Within HSE06 hybrid DFT, the O 1s core level of HfTe3O8 [Ia-3] is found to have a binding energy from the valence band top of 527.08 eV.
Within r2SCAN+rVV10, monoclinic In6BrCl5 [C2/m] is found to have a nearest neighbours (In–Cl) of 2.91 Å and a nearest neighbours (In–Br) of 3.09 Å.
Within r2SCAN+rVV10, Ba2MnSe3 [Cmcm] is found to have a mean Bader basin volume (Ba) of 28.4 Å³, a mean Bader basin volume (Mn) of 15.4 Å³ and a mean Bader basin volume (Se) of 40.3 Å³.
Within vdW-DF3-opt2, orthorhombic WNb2Te3S6 [Pmc2_1] is found to have a volume of 22.5 Å³ per atom.
Mn on Si's site in amorphous Si2N2O (mean over sites) was studied in HSE06 hybrid DFT (remark: this method failed its lab check in oxides; a learned potential made the glass; only 3 of 6 sites gave a value), where its effective correlation energy U (charge 0) equals 1.37 eV.
A F atom occupying a Te lattice site in monoclinic gallium telluride [C2/m] (on the 4i (0.04, 0, 0.33) site) was studied in r2SCAN+rVV10 with HSE06 band edges, where its emission width at 300 K (electron capture at charge +1) equals 0.37 eV.
orthorhombic NbWC2 [Pmm2] (with the lattice vectors of WMoC2) was studied in r2SCAN+SOC, where its density of states within about 0.2 eV of the Fermi level equals 0.555 states/eV per atom and its mean Fermi velocity equals 3.963 10⁵ m/s.
Experiment gives BaZrS3 (Pnma) a Young's modulus of 84.2 GPa (single crystal, nanoindentation). BaZrS3 [C2/m] was studied in r2SCAN+rVV10, where its shear modulus equals 18.1 GPa, its Young's modulus equals 47.9 GPa, its Poisson ratio equals 0.33, its density equals 4.22 g/cm³, its hydrostatic bulk modulus equals 43.7 GPa and its universal anisotropy index equals 6.1.